DFT results

r2SCAN+U and HSE06 predicts that FeTlCs2F6 (Fm-3m, cubic) has a frequency of the most intense IR-active phonon of 422 1/cm, an intensity of the strongest infrared line of 2253 km/mol, a total IR intensity of 2992 km/mol and a highest polar LO phonon frequency of 510 1/cm.
r2SCAN meta-GGA predicts that Pt3Zn10 (Cm) has a NN Pt–Zn separation of 2.53 Å and a distance between nearest zinc atoms of 2.54 Å.
DFT (PBEsol) predicts that PbGe3 (R-3m) has a N(E) within ~0.2 eV of E_F of 0.147 states/eV per atom, a modulus of rigidity (Hill average) of 25.87 GPa, a VRH Young's modulus of 66.36 GPa, an elastic stiffness constant C11 of 88.67 GPa, an elastic stiffness constant C12 of 33.78 GPa and an elastic stiffness constant C13 of 29.36 GPa.
r2SCAN meta-GGA predicts that Sn2IrY6 (P-62m, hexagonal) has an Y 4d electron count per atom (filled states) of 2.0, an occupied Y 4d band centre relative to E_F of -1.71 eV, an Ir 5d electron count per atom (filled states) of 8.0, an occupied Ir 5d band centre relative to E_F of -2.67 eV, a Sn 5s electron count per atom (filled states) of 1.4 and an occupied Sn 5s band centre relative to E_F of -7.45 eV.
HSE06 hybrid DFT predicts that V4GaS8 (F-43m, cubic) has a calculated minimum direct band gap of 0.96 eV. Experimentally, V4GaS8 (F-43m) has a band gap of 0.26 eV (cubic lacunar spinel, single crystal, 300 K, infrared reflectivity).
r2SCAN+U+rVV10 predicts that Cs4FeSbCl12 (P4/mmm) has an average volume of cesium atoms by Bader partitioning of 35.2 Å^3, an average volume of iron atoms by Bader partitioning of 9.3 Å^3, an average volume of antimony atoms by Bader partitioning of 12.2 Å^3 and an average volume of chlorine atoms by Bader partitioning of 30.6 Å^3.
r2SCAN meta-GGA predicts that Ba2SiN2 (Cmce, orthorhombic) has a main component V_zz of the EFG tensor at Si of 8.31 ×10²¹ V/m² and a Si quadrupolar asymmetry parameter η_Q of 0.38.
r2SCAN meta-GGA gives SnPtY2 (P2_1/m, monoclinic) an Im ε_inter at ħω = 0.5 eV of 31, an Im ε_inter at ħω = 0.75 eV of 23, an Im ε_inter at ħω = 1 eV of 30, an Im ε_inter at ħω = 1.25 eV of 30, an Im ε_inter at ħω = 1.5 eV of 25 and an Im ε_inter at ħω = 2 eV of 18.